compound	space group	system	theory	result
ScZrCu$_2$	P4mm	-	MACE-MPA-0 (machine-learned potential)	isotropic shear modulus μ (Hill approximation) 40.48 GPa; E$_{VRH}$ 105.9 GPa; elastic constant C$_{11}$ 132.8 GPa; elastic constant C$_{12}$ 71.46 GPa; elastic constant C$_{13}$ 78.46 GPa; elastic constant C$_{33}$ 109.1 GPa
CsLiPdO$_2$	C2/m	-	hybrid DFT (HSE06)	atomic volume 19 Å^3/atom
Hf$_4$Si$_2$CN	P-3m1	-	optB88-vdW	N(E) within ~0.2 eV of E$_F$ 0.359 states/eV per atom
CIPS (CIPS)	Cc	-	hybrid DFT (HSE06)	high-frequency dielectric constant 5.92; refractive index n 2.43; optical anisotropy Δn 0.467; reflectance in the transparent region below the gap 0.174; electronic polarizability 31.2 Å³ per formula unit
K$_2$CeScS$_4$	P2/m	-	r2SCAN+rVV10	μ_0M_s 0.057 T
SrCaO$_2$	P4/mmm	-	an estimate of Ce³⁺'s light (PBEsol ΔSCF and a learned potential's force constants, scaled to measurement)	est. Ce(III) 5d-to-4f transition energy in emission 2.23 eV
CH3Cl	Cmc21	at 3 GPa	r2SCAN+D3(BJ)	atomic volume 10 Å^3/atom
orthorhombic Hf$_3$AlN (021)/rhombohedral InBO$_3$ (10-11) stack	-	-	r2SCAN+rVV10	shortest distance across the interface 2.00 Å; interface dipole barrier 0.247 eV
Cu$_8$Au$_4$Ge	Pmm2	-	DFT (r2SCAN)	formation energy 0.0 eV per atom
Y$_4$PdAg$_2$Ga	R-3m	-	DFT (r2SCAN)	N(E$_F$) 0.63 per eV per atom
monoclinic Pt$_6$Si$_5$ (001)/tetragonal ZrO$_2$ (101) stack	-	-	r2SCAN+rVV10	shortest distance across the interface 1.70 Å; interface dipole barrier 0.783 eV
LiSnTe$_2$	C2/c	-	DFT (r2SCAN)	atomic volume 28 Å^3/atom